{"formula": "BPS4 (boron thiophosphate)", "sg": "I-4", "measured": "BPS4 (alloy, Ibam): band gap 3.3 eV (UV-vis-NIR spectroscopy)", "xc": "PBE0@PBE", "calculated bandgap [eV]": 3.98}
{"formula": "AuBaAs", "sg": "P6_3/mmc", "case": "on the lattice of BaAuSb", "xc": "revTPSS", "calculated bandgap [eV]": 0.00}
{"formula": "rock-salt lead(II) selenide", "case": "+1.2% uniaxial strain along [001]", "measured": "unstrained PbSe (cubic, Fm-3m): band gap 0.27 eV (300 K)", "xc": "hybrid DFT (HSE06)", "calculated bandgap [eV]": 0.76}
{"formula": "Bi2Sr4O", "sg": "I4mm", "xc": "hybrid DFT (HSE06)", "calculated bandgap [eV]": 1.44}
{"formula": "Hf4Bi2LiNaO12", "sg": "Pm", "xc": "MS2", "calculated bandgap [eV]": 3.52}
{"formula": "TlLiF4", "sg": "I4_1/a", "xc": "hybrid DFT (HSE06)", "calculated bandgap [eV]": 4.75}
{"formula": "Al2RhIr", "sg": "P3m1", "xc": "DFT (LDA)", "calculated bandgap [eV]": 0.00}
{"formula": "galena (lead(II) sulfide)", "sg": "Fm-3m", "case": "+3% biaxial strain in the (001) plane", "measured": "unstrained PbS (NaCl type, Fm-3m): band gap 0.42 eV (300 K, direct)", "xc": "DFT (r2SCAN)", "calculated bandgap [eV]": 0.84}
{"formula": "AgC4N3", "sg": "Ima2", "xc": "DD-r2SCANH with spin-orbit coupling", "calculated bandgap [eV]": 6.21}
{"formula": "ordered In0.25Ga0.75N", "sg": "P3m1", "measured": "In0.25Ga0.75N (alloy, wurtzite, P63mc): band gap 2.71 eV (film, spectroscopic ellipsometry)", "xc": "HSE06@PBE", "calculated bandgap [eV]": 1.44}
{"formula": "RuTh2Si3", "sg": "Fmmm", "xc": "DFT-PBE", "calculated bandgap [eV]": 0.00}
{"formula": "IrSc2H2", "sg": "I4/mmm", "xc": "DFT (r2SCAN)", "calculated bandgap [eV]": 0.00}
{"formula": "antifluorite rubidium sulphide", "xc": "PBE0@PBE", "calculated bandgap [eV]": 3.75}
{"formula": "B3 aluminum antimonide", "measured": "band gap 1.6 eV (sphalerite, 298 K)", "xc": "mBJ", "calculated bandgap [eV]": 1.77}
{"formula": "CdS2O7 (cadmium disulfate)", "sg": "P2_1", "xc": "GW (G0W0 from r2SCAN)", "calculated bandgap [eV]": 8.03}
{"formula": "K2O2 (potassium peroxide)", "sg": "Cmce", "case": "no spin", "xc": "DFT (r2SCAN)", "calculated bandgap [eV]": 2.95}
{"formula": "PbAlGeH", "sg": "P3m1", "xc": "HSE03", "calculated bandgap [eV]": 0.00}
{"formula": "WZrLi2O6", "sg": "R3", "xc": "HSE06@PBE", "calculated bandgap [eV]": 5.03}
{"formula": "Y2InN3", "sg": "P-3m1", "case": "on the lattice of Sc2InN3", "xc": "GW (G0W0 from PBE)", "calculated bandgap [eV]": 1.67}
{"formula": "high-temperature clinoenstatite (magnesium metasilicate)", "sg": "C2/c", "case": "-3% biaxial strain in the (001) plane", "measured": "unstrained MgSiO3 (enstatite, Pbca): band gap 8.8 eV (300 K, normal-incidence specular reflectance)", "xc": "PBE0", "calculated bandgap [eV]": 7.52}
{"formula": "L12 YPt3", "sg": "Pm-3m", "case": "+1% biaxial strain in the (001) plane", "xc": "DFT (r2SCAN)", "calculated bandgap [eV]": 0.00}
{"formula": "wurtzite gallium(III) phosphide", "measured": "GaP (P63mc): band gap 2.19 eV (nanostructure, film, 10 K, photoluminescence excitation)", "xc": "DFT (r2SCAN)", "calculated bandgap [eV]": 1.78}
{"formula": "Ca2SrPN", "sg": "Pnma", "xc": "hybrid DFT (HSE06)", "calculated bandgap [eV]": 1.82}
{"formula": "tetragonal thallium indium diselenide", "sg": "I4/mcm", "measured": "band gap 1.21 eV (single crystal, indirect)", "xc": "HSE06@PBE", "calculated bandgap [eV]": 1.13}
{"formula": "Ruddlesden-Popper Ba2SnO4", "sg": "I4/mmm", "case": "+1.6% uniaxial strain along [001]", "xc": "WC", "calculated bandgap [eV]": 2.71}
{"formula": "SnMgRb2O4", "sg": "Pnnm", "xc": "hybrid DFT (HSE06)", "calculated bandgap [eV]": 4.42}
{"formula": "TiY2GeO7", "sg": "Cm", "xc": "DFT (r2SCAN)", "calculated bandgap [eV]": 4.90}
{"formula": "Cu2CaNaO4", "sg": "Amm2", "xc": "r2SCAN+rVV10", "calculated bandgap [eV]": 0.00}
{"formula": "TiSCl", "sg": "Pmmn", "xc": "HSE06+D3", "calculated bandgap [eV]": 1.29}
{"formula": "Th2YHO5", "sg": "P3m1", "xc": "hybrid DFT (HSE06)", "calculated bandgap [eV]": 5.35}
{"formula": "tetragonal magnesium fluoride", "case": "at 9 GPa", "measured": "MgF2 (P42/mnm) at ambient pressure: band gap 12.2 eV", "xc": "hybrid DFT (HSE06)", "calculated bandgap [eV]": 9.96}
{"formula": "AuScGe", "sg": "P6_3mc", "xc": "AM05", "calculated bandgap [eV]": 0.00}